formula; space group; theory; elastic stiffness c33 [GPa]; elastic stiffness c44 [GPa]; elastic stiffness c66 [GPa]; experimental value
KTaO3; Pm-3m; revTPSS; 448; 100; 100; C44 109 GPa (at room temperature)